Laboratory data

formula & method & cell volume V [Å³] \\
\hline
Be3As2H4O10 (C2/c, Z = 4, 120 K, diffraction) & experiment & 744.9 \\
Ba3In2Cl2O5 (I4/mmm, Z = 2, diffraction) & experiment & 447.3 \\
Mn2Sn (P63/mmc, Z = 2, diffraction) & experiment & 92.87 \\
GaN (hexagonal, P63mc, 4 atoms per cell, 300 K) & experiment & 45.64 \\
C10H8BrNO2 (P-1, Z = 2, diffraction) & experiment & 481.2 \\
Pb2Rh (C16 type, I4/mcm, 12 atoms per cell) & experiment & 260.5 \\
Sb4H2SO10 (Pca21, 68 atoms per cell, diffraction) & experiment & 962.8 \\
Pr (hexagonal, P63/mmc, 4 atoms per cell) & experiment & 138.1 \\
Mo5Ge3 (W5Si3 type, I4/mcm, Z = 4) & experiment & 481.2 \\
K5H3S5O14 (C2/m, Z = 4, diffraction) & experiment & 1721 \\
Sr3NiRhO6 (R-3c, hexagonal axes, Z = 6, powder X-ray diffraction) & experiment & 882 \\
LaCrO3 (Pnma, 20 atoms per cell, diffraction) & experiment & 234.2 \\
PbSe (NaCl type, Fm-3m, 8 atoms per cell) & experiment & 229.9 \\
YTe (NaCl type, Fm-3m, 8 atoms per cell) & experiment & 226.4 \\
NaH3C3N3ClO3 (P63/mmc, Z = 2, 298 K, diffraction) & experiment & 325.2 \\
NdMn2Ge2 (ThCr2Si2 type, I4/mmm, Z = 2, powder, X-ray diffraction) & experiment & 183.9 \\
CoC6O8N8H12 (P-1, 35 atoms per cell, 123 K, diffraction) & experiment & 367 \\
Sb (trigonal, R-3m, hexagonal axes, 6 atoms per cell) & experiment & 181.1 \\
Ba2CePaO6 (Fm-3m, 40 atoms per cell, X-ray powder camera) & experiment & 681.5 \\
Na2CaP2H16S6O8 (C2/c, Z = 4, 223 K, diffraction) & experiment & 1737 \\
C9H3FMn2O6 (C2/c, 84 atoms per cell, 150 K, diffraction) & experiment & 971.9 \\
Pd3Pb2Se2 (R-3m, hexagonal axes, 21 atoms per cell, diffraction) & experiment & 439.7 \\
BaNd2CoS5 (I4/mcm, Z = 4, diffraction) & experiment & 827.7 \\
C8H6BrIN2O3 (P-1, 42 atoms per cell, 293 K, diffraction) & experiment & 549.7 \\
K3Ir2O6 (R-3, hexagonal axes, 66 atoms per cell, 290 K, diffraction) & experiment & 1069 \\
LiBa4(BN2)3 (cubic, Im-3m, Z = 2) & experiment & 489.3 \\
C6H18O7N3SCl (P31c, Z = 2, 300 K, diffraction) & experiment & 587.8 \\
MnInNi2 (Fm-3m, Z = 4, diffraction) & experiment & 223.4 \\
HoPt3 (Pm-3m, Z = 1, diffraction) & experiment & 67.12 \\
KNd2CuS4 (Cmcm, 32 atoms per cell, diffraction) & experiment & 776.7 \\
LiIO3 (β, P42/n, 40 atoms per cell, 298 K) & experiment & 583.3 \\
K2HoPWO8 (Ibca, Z = 8, 293 K, diffraction) & experiment & 1647 \\